- BaZnGeSe4 in Ama2, orthorhombic: r2SCAN+rVV10 (remark: without LO-TO splitting) highest zone-center phonon frequency 298 cm⁻¹
- NbGe2 in P6_422, hexagonal: DFT (r2SCAN) (remark: without LO-TO splitting) highest zone-center phonon frequency 260 cm⁻¹
- Ta3V2W in Cmmm, orthorhombic: DFT (r2SCAN) (remark: without LO-TO splitting) highest zone-center phonon frequency 241 cm⁻¹
- Ca3(SeO4)(TeO3)2 in P2_1, monoclinic: DFT (r2SCAN) (remark: without LO-TO splitting) highest zone-center phonon frequency 881 cm⁻¹
- Sr2Hf3O8 in C2/m: DFT (r2SCAN) (remark: without LO-TO splitting) highest zone-center phonon frequency 662 cm⁻¹
- PbGe2Si3N8 in R-3m, rhombohedral: DFT (r2SCAN) (remark: without LO-TO splitting) highest zone-center phonon frequency 859 cm⁻¹
- RhAlBr6 in C2, monoclinic, on the lattice of RhAlCl6: r2SCAN+D3(BJ) (remark: without LO-TO splitting) highest zone-center phonon frequency 353 cm⁻¹
- InNbO4 in F-43m, cubic: WC (remark: without LO-TO splitting) highest zone-center phonon frequency 975 cm⁻¹ [measured: InNbO4 (P2/c): highest zone-centre phonon = 817 cm⁻¹ (powder, Raman spectroscopy)]
- TaNbMoRh in F-43m, cubic: DFT (PBEsol) (remark: without LO-TO splitting) highest zone-center phonon frequency 226 cm⁻¹
- BaPr2MnS5 in I4/mcm: DFT (r2SCAN) (remark: without LO-TO splitting) highest zone-center phonon frequency 385 cm⁻¹
- Cs2GeCl2At2 in I4/mmm, tetragonal: DFT (PBEsol) (remark: without LO-TO splitting) highest zone-center phonon frequency 134 cm⁻¹
- Ag2CaPbBr6 in R3, on the lattice of Na2CaPbBr6: DFT (r2SCAN) (remark: without LO-TO splitting) highest zone-center phonon frequency 166 cm⁻¹
- NaAsF6 in Fm-3m, cubic: DFT (r2SCAN) (remark: has imaginary modes; without LO-TO splitting) highest zone-center phonon frequency 694 cm⁻¹
- Ga2SeS in R3m, +0.5% uniaxial strain along [1-100]: HSE06+D3(BJ) (remark: without LO-TO splitting) highest zone-center phonon frequency 357 cm⁻¹ [measured: unstrained GaSe0.5S0.5 (alloy, layered hexagonal, P63/mmc): highest zone-centre phonon = 340 cm⁻¹ (Raman spectroscopy)]
- Ti2CuB2 in Cmmm, orthorhombic: hybrid DFT (HSE06) (remark: without LO-TO splitting) highest zone-center phonon frequency 865 cm⁻¹
- Ba2MgAsSb in Cmc21: DFT (PBEsol) (remark: without LO-TO splitting) highest zone-center phonon frequency 251 cm⁻¹